{"compound": "CaCuMgVSe4", "space_group": "Cmc21, No. 36", "method": "r2SCAN meta-GGA", "enthalpy of formation [eV per atom]": -1.2}
{"compound": "MnSe", "space_group": "P63/mmc", "system": "spins up-down-up-down", "method": "r2SCAN meta-GGA", "remark": "doubtful: it relaxed to a cell whose proportions differ from the given one's by over 8%", "magnetization M [μB per atom]": 0.0}
{"compound": "CuNiP2O7", "space_group": "C2", "method": "r2SCAN+U", "max. atomic moment [Bohr magnetons]": 1.72, "spontaneous magnetization [T]": 0.00, "magnetic energy difference ΔE = E_other − EFM (lowest-energy other order) [meV per magnetic atom]": -9}
{"compound": "CeTe3", "space_group": "Cmcm", "method": "r2SCAN+rVV10", "enthalpy of formation [eV per atom]": -1.1}
{"compound": "Hf2FeAl", "space_group": "P4/mmm, No. 123", "system": "ferromagnetic alignment", "method": "DFT (PBEsol)", "atomic volume [Å³ per atom]": 17}
{"compound": "Sr5Mo2N7", "space_group": "P-1, No. 2", "system": "C-on-N substitution, lattice site 2i, frac. coords [0.03, 0.55, 0.82]", "method": "r2SCAN with HSE06 band edges", "photoluminescence linewidth at 300 K for recombination of a valence-band hole with the defect in charge state -1 [eV]": 0.44}
{"compound": "Na2SrMnV2O8", "space_group": "P21/c, No. 14", "method": "r2SCAN+U", "atomic volume [Å³ per atom]": 13, "expt.": "volume = 13.29 Å³/atom (293 K, diffraction)"}
{"compound": "BaSi2As2", "space_group": "P42mc, No. 105", "method": "r2SCAN+rVV10", "Vzz(As) [×10²¹ V/m²]": -17.2, "(Vxx − Vyy)/Vzz at the As site": 0.73, "magnitude of the As quadrupole coupling constant [MHz]": 129, "max. NQR freq. (As) [MHz]": 70.0}
{"compound": "Ta4AlC3", "space_group": "P63/mmc, No. 194", "method": "revTPSS", "enthalpy of formation [eV per atom]": -0.7}
{"compound": "GeH2At2", "space_group": "C2/m, No. 12", "method": "r2SCAN+SOC", "VB spin splitting [meV]": 0.00, "spin-splitting parameter α of the valence band [eV Å]": 0.00, "conduction-electron spin splitting [meV]": 0.00, "conduction-band spin-splitting constant α [eV Å]": 0.00}
{"compound": "Hf2O", "space_group": "P-3m1", "method": "r2SCAN meta-GGA", "phonon-limited in-plane resistivity ρab at 300 K [μΩ-cm]": 30.75, "300 K lattice-scattering resistivity along c [μΩ-cm]": 14.54, "e-ph coupling constant": 0.352, "electronic mean free path ℓ at 300 K [nm]": 8.461}
{"compound": "plutonium dioxide", "space_group": "Fm-3m, No. 225", "method": "r2SCAN shifted to the HSE06 gap", "long-wavelength limit of the optical refractive index n∞": 2.32, "high-frequency relative permittivity": 5.38, "n at 589 nm": 2.42, "Abbe value": 15, "direct absorption onset at α = 1 μm⁻¹ [eV]": 3.35, "calculated optical absorption onset relative to Eg [eV]": 0.34, "expt.": "refractive index = 2.4 (cubic, at 589 nm)"}